Q: What does DFT (r2SCAN) give for scheelite-type lead(II) molybdate?
A: The mean atomic volume is 15.0 Å³/atom.
In experiments on it, the volume is 14.88 Å³/atom (diffraction).

Q: What does DFT (r2SCAN) give for Na2IrAgH6 (P-3m1)?
A: The average net Bader charge per Na atom is 0.86 e, the average net Bader charge per Ir atom is 0.00 e, the average net Bader charge per Ag atom is 0.24 e and the average net Bader charge per H atom is -0.33 e.